r²SCAN+U+rVV10 run on ScTi3Cl8 (P2, monoclinic) finished: volume per atom = 22.6 Å³/atom
DFT (PBEsol) run on TiAl (P-3m1) finished: frequency of the lowest Γ-point optical mode (negative values denote imaginary frequencies) = 123.3 1/cm
r2SCAN meta-GGA run on CsGaH4 (R3m, rhombohedral) finished: computed electronic band gap = 5.35 eV
DFT (PBEsol) run on Ti2RuCu (P4mm, tetragonal) finished: volume per atom = 14.1 Å³/atom
r²SCAN+rVV10 run on CsCl-type LiHg finished: E_f = -0.38 eV/atom [measured: formation enthalpy -88 kJ/mol]
GW (G0W0 from PBE) run on CsAu3Se2 (P-3m1) finished: computed direct gap Eg,dir = 2.841 eV
r2SCAN meta-GGA run on Li2Ti2O5 (lithium dititanate) (P2/m, monoclinic) finished: optical dielectric constant calculated with r2SCAN = 4.82
r2SCAN meta-GGA run on Mo2SeI2 (P1, triclinic), spin polarization neglected finished: computed direct band gap = 1.43 eV
DFT-LDA run on MoPt2-type WPt2 finished: electronic DOS in a window of about ±0.2 eV centered on the Fermi energy = 0.538 states/eV per atom, mean Fermi velocity ⟨vF⟩ = 5.806 10⁵ m/s
HSE06 hybrid DFT run on SrPbO2 (C2/c, monoclinic) finished: computed direct band gap = 2.24 eV
DFT (PBE) run on fcc elemental lead (remark: doubtful) finished: electronic DOS in a window of about ±0.4 eV centered on the Fermi energy = 0.506 states/eV per atom
HSE06 hybrid DFT run on Ra2Ba3Br10 (Amm2, orthorhombic) finished: computed electronic band gap = 4.85 eV
optB88-vdW run on HfZr2N3 (I4/mmm, tetragonal) finished: computed electronic band gap = 0.00 eV
r2SCAN meta-GGA run on NaCdSbS3 (C2/c, monoclinic) finished: density ρ = 4.15 g/cm3, energy relative to the most stable decomposition products = 10 meV/atom, E_coh = 3.06 eV/atom [measured: NaCdSbS3 (monoclinic): density 4.23 g/cm³ (X-ray density from unit cell)]
r2SCAN meta-GGA run on Hf2N2Se (P-3m1, trigonal) finished: density ρ = 10.29 g/cm3, energy relative to the most stable decomposition products = 14 meV/atom, E_coh = 6.85 eV/atom
optB86b-vdW run on Rh4AsTe7 (R3, rhombohedral) finished: density ρ = 8.62 g/cm3, energy relative to the most stable decomposition products = 27 meV/atom, electronic DOS g(EF) = 0.68 per eV per atom
r2SCAN meta-GGA run on CdUO4 (R-3m) finished: bulk modulus = 169 GPa
HSE06, with the vacuum from r²SCAN+rVV10 run on Cu3Al2Se4Br (I-4m2, tetragonal), (001) slab finished: surface HSE06 ionization potential = 5.56 eV, E_vac − E_CBM (HSE06, most stable face) = 3.53 eV
PET-MAD-S 1.6+D3(BJ) (machine-learned potential) run on HfSSe (P3m1, trigonal) (remark: without LO-TO splitting) finished: highest optical phonon frequency at Γ = 302 1/cm
r²SCAN+rVV10 run on MgBeCl4 (I-4, tetragonal) finished: density ρ = 2.06 g/cm3, energy relative to the most stable decomposition products = 63 meV/atom, E_coh = 3.73 eV/atom
HSE06 hybrid DFT run on MoSTe (F-43m) finished: computed electronic band gap = 0.00 eV
r2SCAN meta-GGA run on PbFCl-type barium hydride chloride finished: volume per atom = 23.4 Å³/atom [measured: volume 23.29 Å³/atom (diffraction)]
DFT (PBEsol) run on TlBiS2 (thallium bismuth disulfide) (R-3m, rhombohedral), at 6 gigapascals finished: elastic tensor component C44 = 54.95 GPa, Poisson's ratio (Voigt–Reuss–Hill average) = 0.320, longitudinal acoustic velocity (polycrystalline average) = 3.661 km/s, vt (polycrystal) = 1.884 km/s, Debye temperature from elastic wave velocities = 218.9 K
GW (G0W0 from PBEsol) run on CaMg2Bi2 (P-3m1, trigonal) finished: computed electronic band gap = 1.03 eV
HSE06 hybrid DFT run on Sr2CdSb2 (Cmc21, orthorhombic) finished: E_f = -0.98 eV/atom
TPSS run on Al3P2N (Imm2) finished: average electron effective mass = 0.35 mₑ
r²SCAN+U+rVV10 run on cubic perovskite thallium manganese trichloride (Pm-3m, cubic) finished: conduction-band density of states effective mass = 0.92 mₑ, minimum energy separation to the next conduction band for states near the CBM = 0.43 eV, minimum directional electron effective mass = 0.44 mₑ, heaviest principal electron mass = 0.44 mₑ, energy of the next band above the CBM at the same k-point, relative to the CBM = 0.50 eV, valence-band DOS effective mass = 13.23 mₑ
r2SCAN meta-GGA run on CaZrAsN (R-3m, rhombohedral) finished: volume per atom = 17.6 Å³/atom
DFT (PBE) run on LuBC (Cmcm, orthorhombic) finished: magnetization M = 0.00 μB per atom
revPBE+D3(BJ) run on Ga2AlBAs4 (Pm, monoclinic), +1.5% uniaxial deformation along [100], cell otherwise fixed finished: mh* (harmonic average over directions) = 0.106 mₑ
DFT (PBEsol) run on BaTaS3 (P63/mmc, hexagonal), (10-10) slab, film thickness 5.9 Å finished: γ_surf = 0.31 J/m^2
r²SCAN with independent particles and HSE06's gap, where absorption reaches 1 per μm run on Ba3CaMoO7 (P21/m) finished: optical absorption edge taken at α = 1 μm⁻¹ = 3.40 eV